DFT results

At the rVV10 level, C20H20AsF6O4S12 in P-1 (at 1 GPa) shows a lattice constant a of 5.401 Å, a lattice constant b of 9.208 Å, a lattice constant c of 15.64 Å, a density of 2.111 g/cm³, a mean distance to the nearest neighbour of 1.352 Å and a shortest distance from H to its first shell of neighbours of 1.092 Å. In experiments on C20H20AsF6O4S12 (P-1), a = 5.752, b = 9.428, c = 15.874 Å (single crystal, 293 K, single-crystal X-ray diffraction, on the paper's own axes).
According to DFT (r2SCAN), As substituting for Bi in LaAu9Bi2 in No. 12 (1 out of 6) has a lattice constant a of 9.743 Å, a lattice constant b of 5.632 Å, a lattice constant c of 9.876 Å, a mean distance from the doped site to its 15 nearest neighbours of 3.329 Å and a change in volume per atom of -0.099 %.
According to DFT-PBEsol, Ge6S3Se2Te in No. 8 (+2.4% biaxial strain parallel to (001)) has a lattice constant a of 13.13 Å, a lattice constant b of 3.983 Å, a lattice constant c of 11.19 Å, a density of 5.103 g/cm³, a mean distance to the nearest neighbour of 2.586 Å and a shortest distance from S to its first shell of neighbours of 2.481 Å.
According to revTPSS, face-centered cubic Au has a lattice constant a of 4.082 Å. In experiments on Au (Fm-3m), a = 4.079 Å (fcc, 298 K, X-ray diffraction).
According to DFT (r2SCAN), Au substituting for Pd in YPt5Pd2 in No. 55 (1 out of 8) has a lattice constant a of 5.655 Å, a lattice constant b of 11.51 Å, a lattice constant c of 4.006 Å, a mean distance from the doped site to its 12 nearest neighbours of 2.868 Å and a change in volume per atom of 0.529 %.
At the DFT-PBEsol level, TbTiSi in No. 129 shows a lattice constant a of 3.974 Å and a lattice constant c of 7.465 Å. As measured, it has a = 4.038 Å (powder X-ray diffraction).